DFT results

formula  space group  system  experimental value  theory  average volume per atom [A^3/atom]
Co0.5Fe0.5Al  Pm-3m, #221  random alloy  -  r²SCAN  12
Cu2Pd  C2/m, #12  -  -  HSE06  13
GaZr2Sb3  P-4m2, #115  -  -  HSE06  22
AuTlCl5  P-1, #2  -  -  r²SCAN+rVV10  28
wurtzite ZnO  P63mc, #186  -  volume = 11.90 Å³/atom (293 K, diffraction)  r²SCAN  12
Al3PAsSb  C222, #21  -  -  PET-OMat-S (machine-learned potential)  25
Bi2Sb4As3Se3  P-1, #2  -  -  r²SCAN  26
NiHfGe  P21/m, #11  -  -  PBEsol  15